## trigonal PbCu2GeS4 (P3121)
hybrid DFT (HSE06) results
magnetic moment per atom: 0.0 μB per atom

## RuAl2 (I4/mmm), at 300 K
DFT (r2SCAN) results
phonon thermal conductivity (κ_ph): 23 W/mK
κ_lat without phonon-isotope scattering: 24 W/mK
polycrystalline lattice thermal conductivity (100 nm grain size): 16 W/mK
thermal diffusivity due to phonons: 8.9 mm²/s
volumetric heat capacity at constant volume: 2.59 MJ/(m³ K)
heat-capacity-weighted mean anharmonic linewidth relative to frequency (%): 0.66
measured: RuAl2 (Fddd): thermal conductivity = 13 W/(m K) (polycrystal, 89% dense, 295 K, total conductivity of a poor electrical conductor)

## monoclinic In3GaAl4SbAs7 (Pm)
DFT (r2SCAN) results
E_form: -0.4 eV atom⁻¹

## orthorhombic LaNiSn (Pnma)
DFT (r2SCAN) results
optical dielectric constant (real part, 633 nm): 6.0
ε_2 at 633 nm: 17

## La3Zn3Al2 (Cmcm)
DFT (r2SCAN) results
small-sphere absorption in water over the 400–700 nm range: 16 μm²/μm³
small-sphere absorption in water over the 700–1350 nm range: 4.7 μm²/μm³

## rhombohedral FrSeF6 (R-3m)
hybrid DFT (HSE06) results
theoretical band gap: 1.8 eV

## tetragonal CaCuAgGa2 (I-4m2)
DFT (r2SCAN) results
density of states at the Fermi energy: 0.46 per eV per atom

## GaSi3C3N (Pm)
DFT (r2SCAN) results
remark: signs depend on the cell's orientation
nonlinear optical coefficient d11: 5.53 pm/V
nonlinear optical coefficient d12: -5.20 pm/V
nonlinear optical coefficient d13: -5.04 pm/V
nonlinear optical coefficient d33: 1.36 pm/V
nonlinear optical coefficient d31: -0.26 pm/V
nonlinear optical coefficient d32: 0.24 pm/V

## cubic Li2O (Fm-3m)
DFT (r2SCAN) results
modulus of rigidity: 76.0 GPa
Young's modulus (Y): 177 GPa
Poisson's ratio: 0.16
density ρ: 2.08 g/cm3
bulk modulus of elasticity: 87.1 GPa
A_U: 0.23
measured: Young's modulus = 140 GPa (ceramic), density = 2.013 g/cm³ (given as specific gravity), bulk modulus = 89 GPa (room temperature or extrapolated to static limit)

## Sb2BiPTe2Se4 (Cm)
r2SCAN+rVV10 results
effective mass of electrons: 0.26 m₀

## tetragonal Ta2FePt9 (P4/mmm)
DFT (r2SCAN) results
density ρ: 19.6 g/cm3

## orthorhombic Na2PbO2 (Pbcn)
DFT (r2SCAN) results
modulus of rigidity: 15.7 GPa
Young's modulus (Y): 40.7 GPa
Poisson's ratio: 0.30
density ρ: 5.49 g/cm3
bulk modulus of elasticity: 31.1 GPa
A_U: 2.7